Q: What does PBEsol give for W at the Ca position in scheelite-type calcium molybdenum oxide (1 in 4) (remark: doubtful: it relaxed to a cell whose proportions differ from the given one's by over 8%)?
A: The net spin magnetisation per cell is 1.405 μ_B and the maximum atom-resolved spin moment is 0.699 μ_B.

Task: estimate the PBEsol result for Hf4Ga2CN (P-3m1).
Answer: GH 105.5 GPa, Hill-averaged Young's modulus 259.0 GPa, C11 294.2 GPa, C12 73.10 GPa, C13 107.0 GPa and C33 261.3 GPa

Task: estimate the r²SCAN, Reuss's bound at 300 K result for As3Mg2PSi2 (C2, no. 5).
Answer: r2SCAN-calculated K_Reuss at 300 K 66.4 GPa

Q: What does r²SCAN+rVV10 give for CsTlCaCl6 (P312)?
A: The average Bader volume per Cs atom is 39.4 Å^3, the average Bader volume per Tl atom is 17.7 Å^3, the average Bader volume per Ca atom is 13.1 Å^3 and the average Bader volume per Cl atom is 34.9 Å^3.

Task: estimate the r²SCAN+rVV10 shifted to the HSE06 gap result for C6H4BCl3N2Se (C2/m).
Answer: refractive index at 589 nm for light polarized along b 1.68, index of refraction at 589 nm along a principal axis tilted 6° from a 2.14 and RI at 589 nm (close to the ab-plane normal) 2.52

Q: What does r²SCAN+rVV10 give for C6H4CdNO5P (P21/c, no. 14)?
A: The volume is 10.8 Å3/atom.
When it is measured, the volume is 10.92 Å³/atom (293 K, diffraction).

Q: What does LAK give for CuMgO2 (Cmme, no. 67)?
A: The density of states N(E) averaged over approximately EF ± 0.4 eV is 0.278 states/eV per atom.

Task: estimate the r²SCAN result for Ba2K3O6Ru (C2/m, no. 12).
Answer: maximum spin moment within an atomic sphere 1.65 μ_B